First-principles data

| Formula | Symmetry | Case | Functional | Remark | Result | lab value |
|---|---|---|---|---|---|---|
| orthorhombic CdZnS2 | No. 26 | - | r²SCAN shifted to the HSE06 gap | - | calculated optical absorption onset relative to E_g 0.08 eV; photon energy hν at the 10 per micron onset of direct absorption 3.99 eV; α_dir(589 nm) 0.00 per μm; η_max of an ideal 0.5 μm thick solar cell (direct transitions only) 8.8 % | - |
| Ba2Pt2Ge | C2/c | - | r²SCAN | - | Ba-site V_zz -15.3 ×10²¹ V/m²; Ba quadrupolar asymmetry parameter η_Q 0.90; magnitude of C_Q(Ba) 87.2 MHz; highest nuclear quadrupole resonance frequency of barium 49.2 MHz; Ge-site V_zz 2.28 ×10²¹ V/m² | - |
| monoclinic LiCuMn2O4 | No. 12 | double counting: following, bands: pbesol, kelvin: 600 | PBEsol+DMFT at 600 K | - | smaller of the magnetic-ion shares of the valence and conduction band edge states in DMFT, taken as 0 when no gap exists or a wide band sets it 21 % | - |
| triclinic Cs2U3Po2O14 | No. 2 | - | r²SCAN | - | Cs-site V_zz -4.99 ×10²¹ V/m²; Cs quadrupolar asymmetry parameter η_Q 0.30; magnitude of C_Q(Cs) 0.413 MHz; highest nuclear quadrupole resonance frequency of cesium 0.088 MHz; Po-site V_zz -74.7 ×10²¹ V/m²; Po quadrupolar asymmetry parameter η_Q 0.28 | - |
| rhombohedral Tl2Zr3OF12 | No. 166 | - | r²SCAN | - | maximum phonon frequency 679 cm^-1; highest LO phonon frequency at Γ 673 cm^-1; mean phonon frequency 270 cm^-1; Debye temperature from the first moment of the phonon density of states 518 K; maximum phonon gap width Δω_max 62 cm^-1; phonon zero-point energy E_ZP 50.2 meV atom⁻¹ | - |
| BaSr5Au4Zn4As8 | C2/m | at 1 GPa | r²SCAN | - | calculated band gap 0.00 eV | - |
| a-O60Al40 | - | bismuth on the aluminum site, mean over sites | HSE | this method failed its lab check; a learned potential made the glass; only 3 of 6 sites gave a value | effective correlation energy U_eff at q = +1 0.05 eV; effective correlation energy U_eff at q = 0 3.71 eV | - |
| hexagonal Sr6MnN5 | No. 193 | - | r²SCAN | - | mean Sr on-site force constant 100 N/m; mean Mn on-site force constant 423 N/m; mean N on-site force constant 129 N/m | - |
| tetragonal LaCuOSe | No. 129 | - | HSE | - | calculated band gap 2.72 eV | band gap = 2.82 eV |
| chalcopyrite CdSiSb2 | - | - | r²SCAN's bands fitted to HSE06's (with spin-orbit coupling) | - | electronic band gap used (HSE06 hybrid functional, spin-orbit effects included) 1.10 eV | - |
| orthorhombic CsKAs2P | No. 69 | - | r²SCAN+rVV10 shifted to the HSE06 gap | - | refractive index in the long-wavelength limit 2.72; high-frequency dielectric constant 7.40; birefringence in the long-wavelength limit 0.894; refractive-index anisotropy at 589 nm 1.444; photon energy hν at the 1 per micron onset of direct absorption 1.11 eV | - |
| defect chalcopyrite CoGa2S4 | - | - | r²SCAN | - | band center ε_3p − E_VBM of occupied S states -2.77 eV | - |